compound; space group; case; method; remark; result; experimental value
Mg₃NiCu₂; Cmmm; -; DFT-r2SCAN; -; "volume-normalized absorption cross section of a small nanosphere in water (400–700 nm) 15 μm²/μm³; volume-normalized absorption cross section of a small nanosphere in water (700–1350 nm) 4.2 μm²/μm³"; -
Ca₂InRuO₆; P2₁/c; -; DFT-r2SCAN; -; Weiss constant θ -71 K; -
GdYH₂Br₄; P6̄m2; -; r2SCAN+rVV10; -; largest local spin moment inside an integration sphere 6.85 μB; -
TaPt₂S₃Se₃; P3m1; ε_[11̄00] = -1.6%, uniaxial; r2SCAN+D3(BJ); -; "unit-cell edge length a 3.524 Å; lattice parameter c 16.97 Å; calculated density 8.141 g/cm3; average nearest-neighbour interatomic distance 2.452 Å; d_min(Pt–first shell) 2.389 Å; d_max from Pt to its first coordination shell 2.473 Å"; -
Ir2GaAl; P4/mmm; -; vdW-DF-cx; -; V/N 13.7 Å³ per atom; -
Zr₂GeP₃; P4̄m2; -; DFT-HSE06; doubtful: it includes the strain energy of another functional's geometry; ΔEf -0.99 eV/atom; -
Eu(BF₄)Cl; Pmn2₁; -; r2SCAN shifted to the HSE06 gap; -; "refractive index in the long-wavelength limit 1.58; high-frequency dielectric constant 2.49; index of refraction at 589 nm 1.60; long-wavelength refractive-index anisotropy 0.015; birefringence at 589 nm 0.016; Abbe coefficient 50"; -
PtPdTe₃S; -; Au(Pt) center in a sheet, substituted fraction x = 1/4; r2SCAN+rVV10; doubtful; electron work function 4.49 eV; -
TiSnO₄; Cm; v(O) center, 2a site at (0.12, 0, 0.78); r2SCAN with HSE06 band edges; further charges may be stable; "zero-phonon energy for hole capture at a centre of charge +1 3.20 eV; dFC (hole capture, initial charge state +1) 0.87 eV; average phonon energy ⟨ħω⟩ for hole trapping at a defect of charge +1 77 meV; lower bound to the Huang-Rhys S factor for hole capture at a centre in charge state +1 11.4; classical hole capture barrier (q = +1) 1.54 eV; peak photon energy emitted if hole capture by the +1 charge state is radiative 2.32 eV"; -
La₃CO₂; Immm; -; DFT-r2SCAN; -; mean imaginary dielectric constant ε₂ due to interband transitions at wavelengths of 800 to 2500 nm 5.1; -
Bi₁₀Te₃; R3̄m; -; r2SCAN+rVV10; -; "mean on-site interatomic force constant (IFC) for Bi 79 N/m; mean on-site interatomic force constant (IFC) for Te 61 N/m"; -
calcium magnesium nitride; P3̄m1; Mg(Ca) center; r2SCAN with HSE06 band edges; -; "(+/0) charge transition level above the VBM 0.02 eV; (+/0) charge transition level below the CBM 3.24 eV"; -
Ti4Ni3Pt2; C2/m; -; DFT-r2SCAN; -; net magnetic moment μ 0.00 Bohr magnetons per atom; -
monoclinic ZrO2; P21/c; Al on Zr's site next to Ge on Zr's site; DFT-HSE06; -; "μ_spin(q = 0) 1 μB; μ_spin(q = -1) 0 μB; μ_spin(q = -3) 0 μB"; -
TaPd₁₄Cu; P4/mmm; -; DFT-r2SCAN; -; "absolute value of eQV_zz/h at the copper nucleus 5.85 MHz; highest zero-field quadrupole resonance frequency of the Cu nuclei 2.92 MHz"; -
tetradymite-type Sb₂Te₂Se; R3̄m; -; DFT-HSE06; -; theoretical band-gap energy 0.35 eV; band gap = 0.34 eV (296 K, optical transmission)